Simulation summary

When CsGdMo2O8 (P2/c) is calculated with DFT-r2SCAN, the vibrational entropy at 50 K is 42 J/(mol K), the vibrational entropy at 100 K is 107 J/(mol K), the vibrational entropy at 200 K is 216 J/(mol K), the vibrational entropy at 298 K is 300 J/(mol K), the vibrational entropy at 600 K is 478 J/(mol K) and the vibrational entropy at 1000 K is 623 J/(mol K). When InYBr<sub>6</sub> (C2, no. 5) is calculated with r2SCAN+rVV10, the constant-volume heat capacity (Cv, 50 K) is 100.0 J/(mol K), the constant-volume heat capacity (Cv, 100 K) is 156.8 J/(mol K), the constant-volume heat capacity (Cv, 200 K) is 186.4 J/(mol K), the constant-volume heat capacity (Cv, 298 K) is 193.6 J/(mol K), the constant-volume heat capacity (Cv, 600 K) is 198.4 J/(mol K) and the constant-volume heat capacity (Cv, 1000 K) is 199.2 J/(mol K). When Pb-substituted PtAl<sub>2</sub> (6 of 14 Al sites) is calculated with DFT-r2SCAN (remark: it fails the test of stability), the reaction volume change ΔV/V<sub>0</sub> (elements → compound) is 4.57 %, the energy of formation ΔE<sub>f</sub> is -0.579 eV/atom and the energy relative to competing phases is 0.21 eV/atom. We ran PBEsol+DMFT on SnNi<sub>2</sub>Zr<sub>2</sub> (Cmmm, no. 65) (biaxial ε<sub>∥</sub> = +1.5%, (010) plane) and found that its electronic specific heat coefficient is 8.185 mJ/(mol K²). When InRh<sub>2</sub>Y (P4/mmm, no. 123) is calculated with DFT-r2SCAN, the E_above_hull is 96 meV atom⁻¹, the cohesion energy is 5.06 eV atom⁻¹, the DOS at the Fermi level is 0.51 per eV per atom, the bare electronic specific heat coefficient γ is 4.84 mJ/(mol K²) and the crystallographic density D<sub>x</sub> is 9.37 g/cm^3. We ran PBEsol+DMFT on CoNi5 (P4/mmm) and found that its electronic specific heat coefficient is 124.56 mJ/(mol K²). We ran DFT-r2SCAN on NbHf<sub>3</sub>C<sub>4</sub> (Cmmm, no. 65) and found that its E_above_hull is 1 meV atom⁻¹, its cohesion energy is 7.99 eV atom⁻¹, its DOS at the Fermi level is 0.19 per eV per atom, its bare electronic specific heat coefficient γ is 3.60 mJ/(mol K²), its crystallographic density D<sub>x</sub> is 11.57 g/cm^3 and its ΔE<sub>f</sub> with SOC is -0.989 eV atom⁻¹. We ran DFT-r2SCAN on Ga<sub>2</sub>RuCoY (I-4m2, no. 119) and found that its E_above_hull is 119 meV atom⁻¹, its cohesion energy is 4.56 eV atom⁻¹, its DOS at the Fermi level is 0.38 per eV per atom, its bare electronic specific heat coefficient γ is 4.50 mJ/(mol K²) and its crystallographic density D<sub>x</sub> is 7.57 g/cm^3. We ran PBEsol+DMFT on the (100) surface plane of Fe<sub>2</sub>YGeP (I4mm, no. 107) (thickness t = 7.7 Å) and found that its electronic specific heat coefficient is 32.470 mJ/(mol K²). When Au<sub>2</sub>Ni<sub>2</sub>La<sub>3</sub> (C2/m, no. 12) is calculated with DFT-r2SCAN, the E_above_hull is 0.0 meV atom⁻¹, the cohesion energy is 4.63 eV atom⁻¹, the DOS at the Fermi level is 0.68 per eV per atom, the bare electronic specific heat coefficient γ is 11.27 mJ/(mol K²), the crystallographic density D<sub>x</sub> is 9.19 g/cm^3 and the ΔE<sub>f</sub> with SOC is -0.653 eV atom⁻¹. When TiTa<sub>2</sub>Mg<sub>2</sub> (I4/mmm, no. 139) is calculated with PBEsol+DMFT, the electronic specific heat coefficient is 12.975 mJ/(mol K²). We ran DFT-r2SCAN on Co4Ni3 (P63/m) and found that its E_above_hull is 30 meV atom⁻¹, its cohesion energy is 4.69 eV atom⁻¹, its DOS at the Fermi level is 0.73 per eV per atom, its bare electronic specific heat coefficient γ is 12.11 mJ/(mol K²) and its crystallographic density D<sub>x</sub> is 9.22 g/cm^3. When Ag<sub>2</sub>Ba<sub>3</sub>P<sub>4</sub> (C2/m, no. 12) is calculated with r2SCAN+rVV10, the E_above_hull is 85 meV atom⁻¹, the cohesion energy is 3.87 eV atom⁻¹, the DOS at the Fermi level is 0.36 per eV per atom, the bare electronic specific heat coefficient γ is 7.65 mJ/(mol K²) and the crystallographic density D<sub>x</sub> is 5.56 g/cm^3. When AlZrRh<sub>2</sub> (Fm-3m, no. 225) is calculated with DFT-r2SCAN, the E_above_hull is 20 meV atom⁻¹, the cohesion energy is 6.06 eV atom⁻¹, the DOS at the Fermi level is 0.85 per eV per atom, the bare electronic specific heat coefficient γ is 8.00 mJ/(mol K²) and the crystallographic density D<sub>x</sub> is 8.62 g/cm^3. When Ag<sub>4</sub>FrCl<sub>7</sub> (Immm, no. 71) is calculated with r2SCAN+rVV10, the E_above_hull is 11 meV atom⁻¹, the DOS at the Fermi level is 0.55 per eV per atom, the bare electronic specific heat coefficient γ is 15.7 mJ/(mol K²), the crystallographic density D<sub>x</sub> is 5.05 g/cm^3 and the ΔE<sub>f</sub> with SOC is -0.949 eV atom⁻¹. When Al<sub>2</sub>BeSiN<sub>4</sub> (Pmn2<sub>1</sub>, no. 31) is calculated with r2SCAN, harmonic, the upper-to-lower edge frequency ratio of the lowest phonon band gap (r2SCAN, 1 if no gap) is 1, the phonon zero-point energy computed with the r2SCAN functional is 106.8 meV atom⁻¹ and the DFT (r2SCAN) vibrational entropy at T = 298 K is 69.6 J/(mol K). We ran DFT-r2SCAN on Ni<sub>9</sub>CeSi<sub>2</sub> (I4<sub>1</sub>/amd, no. 141) and found that its E_above_hull is 0.0 meV atom⁻¹, its cohesion energy is 5.05 eV atom⁻¹, its DOS at the Fermi level is 0.56 per eV per atom, its bare electronic specific heat coefficient γ is 15.8 mJ/(mol K²) and its crystallographic density D<sub>x</sub> is 8.34 g/cm^3. When ZrBa<sub>4</sub>As<sub>4</sub> (P4<sub>2</sub>/nmc, no. 137) is calculated with r2SCAN+rVV10, the vibrational entropy at 50 K is 76.5 J/(mol K), the vibrational entropy at 100 K is 180.9 J/(mol K), the vibrational entropy at 200 K is 316.8 J/(mol K), the vibrational entropy at 298 K is 403.2 J/(mol K), the vibrational entropy at 600 K is 557.1 J/(mol K) and the vibrational entropy at 1000 K is 671.4 J/(mol K). We ran PBEsol+DMFT on delafossite CoPdO<sub>2</sub> (shear strain of +3.6% between the [11-20] and [1-100] directions) and found that its electronic specific heat coefficient is 1.400 mJ/(mol K²). Measurements on unstrained CoPdO2 (R-3m) find a Sommerfeld coefficient of 1.28 mJ/(mol K²). We ran DFT-r2SCAN on Zn<sub>5</sub>Au<sub>2</sub>Mn (I4/mmm, no. 139) and found that its E_above_hull is 66 meV atom⁻¹, its cohesion energy is 2.32 eV atom⁻¹, its DOS at the Fermi level is 0.30 per eV per atom, its bare electronic specific heat coefficient γ is 5.60 mJ/(mol K²), its crystallographic density D<sub>x</sub> is 10.79 g/cm^3 and its ΔE<sub>f</sub> with SOC is -0.143 eV atom⁻¹. When LaFeSi3 (I4mm) is calculated with PBEsol+DMFT, the electronic specific heat coefficient is 5.940 mJ/(mol K²). When Co<sub>4</sub>VSc<sub>3</sub> (P4/mmm, no. 123) is calculated with PBEsol+DMFT, the electronic specific heat coefficient is 22.112 mJ/(mol K²). We ran DFT-r2SCAN on Ag<sub>3</sub>Ca<sub>4</sub>Si (R-3m, no. 166) and found that its E_above_hull is 39 meV atom⁻¹, its cohesion energy is 3.05 eV atom⁻¹, its DOS at the Fermi level is 0.44 per eV per atom, its bare electronic specific heat coefficient γ is 8.32 mJ/(mol K²) and its crystallographic density D<sub>x</sub> is 4.35 g/cm^3. We ran r2SCAN+rVV10 on La<sub>2</sub>SbTe (R-3m, no. 166) and found that its E_above_hull is 0.0 meV atom⁻¹, its cohesion energy is 5.16 eV atom⁻¹, its DOS at the Fermi level is 0.45 per eV per atom, its bare electronic specific heat coefficient γ is 4.20 mJ/(mol K²), its crystallographic density D<sub>x</sub> is 6.38 g/cm^3 and its ΔE<sub>f</sub> with SOC is -1.724 eV atom⁻¹. We ran PBEsol+DMFT on Ni<sub>5</sub>Ge (Cmmm, no. 65) (cell parameters taken from Ni<sub>5</sub>Si) and found that its electronic specific heat coefficient is 28.230 mJ/(mol K²). When a-As<sub>24</sub>Te<sub>76</sub> (at.%) is calculated with r2SCAN+rVV10, the vibrational entropy (300 K) is 5.94 k_B per atom and the zero-point energy per atom is 18.5 meV atom⁻¹. When Al<sub>3</sub>CuSc<sub>6</sub> (P2<sub>1</sub>/m, no. 11) is calculated with DFT-r2SCAN, the E_above_hull is 51 meV atom⁻¹, the cohesion energy is 4.22 eV atom⁻¹, the DOS at the Fermi level is 0.74 per eV per atom, the bare electronic specific heat coefficient γ is 17.4 mJ/(mol K²) and the crystallographic density D<sub>x</sub> is 3.44 g/cm^3. We ran PET-OMAD-S (machine-learned potential) on Mg2Sc6C (Fm-3m) and found that its lowest zone-centre optic mode frequency (negative when imaginary) is 78.55 cm-1, its average linear thermal expansion coefficient at 300 K is 10.45 ×10⁻⁶ K⁻¹, its Grüneisen parameter at 300 K is 0.989, its constant-pressure heat capacity (Cp) at 300 K is 205.02 J/(mol K) and its entropy S at T = 298.15 K is 252.63 J/(mol K). We ran DFT-PBEsol on GaAs (Cmc21) and found that its average linear thermal expansion coefficient at 300 K is 5.440 ×10⁻⁶ K⁻¹, its Grüneisen parameter at 300 K is 0.663, its constant-pressure heat capacity (Cp) at 300 K is 46.66 J/(mol K) and its entropy S at T = 298.15 K is 66.68 J/(mol K). In experiments on GaAs (F-43m), the linear thermal expansion coefficient is 5.73 10⁻⁶/K (295 K), the Grüneisen parameter is 0.72 (298 K) and the standard entropy is 15.34 cal/(mol K) (single crystal, 298 K). In experiments on GaAs (zincblende, F-43m), the heat capacity is 50.6 J/(mol K) (300 K). When RhTa<sub>2</sub>Ti<sub>3</sub> (Cmmm, no. 65) is calculated with DFT-r2SCAN, the E_above_hull is 95 meV atom⁻¹, the cohesion energy is 6.14 eV atom⁻¹, the DOS at the Fermi level is 1.08 per eV per atom, the bare electronic specific heat coefficient γ is 15.24 mJ/(mol K²), the crystallographic density D<sub>x</sub> is 10.28 g/cm^3 and the ΔE<sub>f</sub> with SOC is -0.247 eV atom⁻¹. When Al<sub>9</sub>Ni<sub>3</sub>Zr<sub>2</sub> (C2/c, no. 15) is calculated with DFT-r2SCAN, the E_above_hull is 52 meV atom⁻¹, the cohesion energy is 4.68 eV atom⁻¹, the DOS at the Fermi level is 0.37 per eV per atom, the bare electronic specific heat coefficient γ is 12.0 mJ/(mol K²) and the crystallographic density D<sub>x</sub> is 4.79 g/cm^3. When HfTi3Al2 (P-3m1) is calculated with DFT-r2SCAN, the E_above_hull is 31 meV atom⁻¹, the cohesion energy is 4.94 eV atom⁻¹, the DOS at the Fermi level is 0.95 per eV per atom, the bare electronic specific heat coefficient γ is 13.50 mJ/(mol K²), the crystallographic density D<sub>x</sub> is 6.02 g/cm^3 and the ΔE<sub>f</sub> with SOC is -0.340 eV atom⁻¹.